Computed values

r²SCAN with HSE06 band edges predicts that Al substituting for Ti in SrTiO3 in P4mm (in the growth that favours it most) (remark: By its imaginary polar vibration the perfect crystal would distort at 0 K, and these numbers are for the undistorted form) has a defect formation energy at the valence band maximum (q = +1) of 0.58 eV.
r²SCAN predicts that Ca2TiPt3Si4 in P-4m2 has a Re εr at 633 nm wavelength of -3.3 and a dielectric loss factor ε″ at 633 nm wavelength of 26.
HSE06 gives a Ca interstitial in Ca4SiN4 in P2_1/c (remark: further charges may be stable) a (2+/+) level relative to the valence band maximum of 2.33 eV, a (2+/+) level's depth below the conduction band minimum of 0.13 eV, a (+/0) level relative to the valence band maximum of 2.43 eV and a (+/0) level's depth below the conduction band minimum of 0.03 eV.
r²SCAN+U gives Cr2Ti3Sb(PO4)6 in P1 an elastic tensor component C45 of -4.0 GPa, an elastic tensor component C46 of -2.4 GPa and an elastic tensor component C56 of -3.3 GPa.
r²SCAN+rVV10 gives Rb3PaPu2Se6 in C2/m a calculated band-gap energy of 0.00 eV.
r²SCAN predicts that Y3RhAg2 in P-3m1 has an unscreened plasma energy of the conduction electrons of 5.08 eV, an energy of the lowest-lying plasmon of 11.71 eV, a Q_LSP (−ε′/ε″) at 633 nm of 0.45, a solar absorptance αs (opaque) of 41 %, a daylight transmittance of a 10 nm film of 46 % and a width of the hyperbolic region of 0.00 eV.
HSE06 gives TlPF6 in R-3m (+1.6% biaxial strain in the (0001) plane, other dimensions held) a calculated band-gap energy of 7.39 eV.
As measured, LaGaO3 (Pnma) has a volume of 11.78 Å³/atom (diffraction). first-order quasi-harmonic phonons in HSE06 (with r²SCAN's k-mesh correction) gives orthorhombic perovskite LaGaO3 a HSE06 volume at 300 K including vibrational effects of 11.92 Å³ per atom and a proportion of the positive thermal expansion contribution cancelled by negative-Grüneisen phonons at 300 K in HSE06 of 0.00 %.
As measured, MgZnO2 (alloy, P63mc) has a band gap of 4.5 eV (film). HSE06 predicts that MgZnO2 in Pmmn (at 4 GPa) has a calculated Eg (direct) of 4.926 eV.
HLE16 gives C9H5N in P-1 (remark: doubtful) an electron band mass of 3.73 m0.
Experimentally, LaAl2 (Fd-3m) has a density of 4.74 g/cm³ (X-ray density). r²SCAN predicts that cubic Laves phase LaAl2 in Fd-3m has a density ρ of 4.76 g/cm³, an E_hull (compound itself excluded from the hull) of -66 meV/atom, a cohesive energy of 4.25 eV per atom and a density of states at the Fermi energy of 0.62 per eV per atom.
r²SCAN+U predicts that KLi3Cu4F12 in C2/m has a magnetic moment per atom of 0.00 μB per atom.